Calculated properties

Formula & Space group & Case & Functional & Remark & Result & lab value \\
\hline
SnO & P21/c & - & rev-vdW-DF2 & - & density 5.56 g/cm³ & SnO (P4/nmm): density = 6.45 g/cm³ (given as specific gravity) \\
orthorhombic B3O5Rb & P212121 & without spin polarization & r2SCAN+rVV10 & - & formation energy -2.62 eV/atom & - \\
monoclinic Ba2FeO3 & P21/c & - & r2SCAN+U & - & density 5.40 g/cm³; energy above competing phases 32 meV/atom & - \\
tetragonal F6InLuRb2 & I4/m & - & DD-r2SCANH with spin-orbit coupling & - & excess of the least direct gap over the band gap by DD-r2SCANH 0.05 eV & - \\
vacancy-ordered double perovskite I6PdRb2 & - & - & r²SCAN & - & bulk modulus 12 GPa & - \\
orthorhombic LiSn3Ti5 & Cmcm & - & PBE & - & density 6.11 g/cm³; cohesive energy 4.49 eV/atom; states at Fermi level 1.10 per eV per atom & - \\
rhombohedral Al4NP3 & R3m & - & PBEsol & - & lowest optical phonon at the zone centre (negative if imaginary) 78.28 cm⁻¹ & - \\
orthorhombic Ba3PbS & Pnma & - & PBE & - & density 5.06 g/cm³; energy above competing phases 21 meV/atom; cohesive energy 3.50 eV/atom & - \\
orthorhombic Cl4HfTi & Pmmn & - & HSE06 & - & theoretical band gap 1.30 eV & - \\
fluorite CdF2 & Fm-3m & at 2.5 GPa & GW (G₀W₀@PBE) & - & theoretical smallest direct gap 6.429 eV & CdF2 (Fm-3m) at ambient pressure: smallest direct gap = 8.7 eV \\
rhombohedral O12TeTl6 & R-3 & - & r²SCAN & - & density 9.91 g/cm³; energy above competing phases -26 meV/atom; cohesive energy 3.46 eV/atom & - \\
orthorhombic F3MnNa & Fddd & gap: HSE06, wavelength: 589, thickness: 500 & an independent-particle absorption spectrum (r2SCAN+U, shifted to HSE06's gap) & - & theoretical height of the onset of absorption above the band gap 1.29 eV; spread of the onset of absorption between polarisations 0.55 eV; absorption coefficient at 589 nm 0.00 per μm; limiting solar efficiency of a film 500 nm thick 0.0 %; refractive index at 589 nm 1.39; birefringence at 589 nm 0.015 & F3MnNa (Pnma): refractive index = 1.425 (powder, at 589 nm, grain immersion in white light) \\
rhombohedral Sb2ScY & R-3m & - & r²SCAN & - & formation energy -1.25 eV/atom & - \\
InGa2AlP4 & I-42m & - & PBEsol & - & shear modulus (Hill average) 44.83 GPa; Young's modulus (Hill average) 113.3 GPa; elastic constant C11 119.7 GPa; elastic constant C12 59.27 GPa; elastic constant C13 59.75 GPa & - \\
rhombohedral GaInTe2 & R3m & - & a calculation of effective masses (r2SCAN on HSE06+D3's structure, without spin-orbit coupling) & - & mean hole mass 0.21 mₑ; density-of-states mass of the electrons 1.15 mₑ; electron mass in the lightest direction 0.27 mₑ; electron mass in the heaviest direction 0.51 mₑ; electrons' distance to the next band at their edge 0.56 eV; density-of-states mass of the holes 0.36 mₑ & - \\
Eu2MgF6 & P-3m1 & - & r²SCAN & - & theoretical band gap 1.58 eV & - \\
Si: silicon with 1 B and 1 Si added, structure 48b1cc & - & - & r²SCAN & - & energy from the start -0.37 eV & - \\
ScZrCd & I4mm & - & phonons alone in PBEsol, at 300 K & - & mean free path of electrons at 300 K 5.7 nm & - \\
monoclinic BKSe3 & Cc & - & PBEsol & - & formation energy -0.53 eV/atom & - \\
Mg3ZnTe4 & P-43m & - & HSEsol & - & formation energy -0.90 eV/atom & - \\
monoclinic CoFe6 & C2/m & - & PET-OMat-S (machine-learned potential) & - & lowest optical phonon at the zone centre (negative if imaginary) 122.3 cm⁻¹ & - \\
hexagonal CSi & P-6m2 & - & TPSS & - & theoretical band gap 0.00 eV & CSi (P63mc): band gap = 3.33 eV (optical) \\
Li2NiAlO4 & C2/c & - & r2SCAN+U & - & formation energy -2.27 eV/atom & - \\
tetragonal SeSiTh & I4/mmm & - & r2SCAN+rVV10 & - & share of sunlight that a flat surface absorbs 55 %; plasmonic quality −ε1/ε2 at 1064 nm 0.00; reflectance at 1064 nm 62 %; transmittance of daylight through a film 10 nm thick 41 %; contrast of the reflectance between polarisations at 1064 nm 34 points; ratio of the second-greatest to the greatest of the three principal plasma energies 1 & - \\
tetragonal Ge2Sr & P42/mmc & - & r²SCAN & - & volume 25.6 Å³/atom & Ge2Sr (P-3m1): volume = 25.11 Å³/atom (diffraction) \\
K2Hg3Sn2F12 & C2/m & - & r²SCAN & - & net magnetic moment 0.00 μB/atom & - \\
CaRh2Si2 & I4/mmm & - & PBEsol, harmonic & - & lowest optical phonon at Γ (negative if imaginary) by PBEsol 174 cm⁻¹; highest phonon at Γ without the LO shift by PBEsol 423 cm⁻¹; lowest phonon among the waves that double the cell (negative if imaginary) by PBEsol 86 cm⁻¹; most imaginary phonon (negative, or 0 if there is none) by PBEsol 0 cm⁻¹; top of the phonon spectrum by PBEsol 423 cm⁻¹; mean phonon frequency by PBEsol 239 cm⁻¹ & - \\
hexagonal-diamond Ge & - & - & PET-MAD-S 1.6 (machine-learned potential) & - & shear modulus (Hill average) 38.29 GPa; Young's modulus (Hill average) 94.60 GPa; elastic constant C11 115.0 GPa; elastic constant C12 37.84 GPa; elastic constant C13 22.76 GPa; elastic constant C33 139.6 GPa & Ge (Fd-3m): shear modulus = 54.8 GPa, Young's modulus = 133 GPa (single crystal, 298 K, whisker, along its axis) \\
hieratite (F6K2Si) & - & at 12 GPa & PBEsol & without LO-TO splitting & highest zone-center phonon frequency 762 cm-1 & F6K2Si (cubic, Fm-3m) at ambient pressure: highest zone-centre phonon = 722 cm⁻¹ (powder, infrared and INS) \\
tetragonal CaGeHIr & P4/nmm & - & r²SCAN & - & phonon-limited resistivity at 300 K 28.2 μΩ cm & - \\
tetragonal MnPt3Si & P4/nmm & - & r²SCAN & - & largest atomic moment 4.03 μB; magnetisation 0.00 T; size of the spin polarisation at Fermi level 0.0 %; lead of parallel spins over the best other order -139 meV per magnetic atom & - \\
spinel Cr2O4Zn & - & - & HSE06 & - & theoretical band gap 4.60 eV & - \\